Q: What does r2SCAN+rVV10 give for trigonal Cd5O4(OH)2 (P-3m1)?
A: The volume is 11.8 Å³/atom.

Task: estimate the PET-OMat-S (machine-learned potential) result for rhombohedral Sc2N (R-3m).
Answer: volume 16.1 Å³/atom

Q: What does r2SCAN+rVV10 give for CdI2-type manganese(IV) oxide?
A: The volume is 10.4 Å³/atom.
Experiment gives MnO2 (P42/mnm) a volume of 9.25 Å³/atom (diffraction).

Q: What does r²SCAN give for orthorhombic LiPrGe2 (Pnma)?
A: The volume is 21.1 Å³/atom.
Experiment gives it a volume of 20.54 Å³/atom (200 K, diffraction).